Na2Li2SrP2 (No. 166)
functional: LAK
V/N: 20.7 A^3/atom

Ge2SiH (P-1)
functional: r2SCAN+rVV10
V/N: 18.0 A^3/atom

Ba2Cu3Ag (No. 164)
functional: r²SCAN
V/N: 26.6 A^3/atom

rock salt YS (No. 225)
functional: SevenNet-0 (machine-learned potential)
V/N: 21.3 A^3/atom
measured: volume 20.65 Å³/atom (diffraction)

BaAl2SiTe6 (No. 1)
functional: HSEsol
V/N: 33.0 A^3/atom

TiS (No. 187)
functional: PW91
V/N: 15.1 A^3/atom
measured: TiS (R-3m): volume 14.86 Å³/atom (diffraction)

Na2TiV2O8 (No. 12)
functional: r2SCAN+rVV10
V/N: 11.7 A^3/atom

RbAlTe2 (No. 15)
functional: r²SCAN
V/N: 39.4 A^3/atom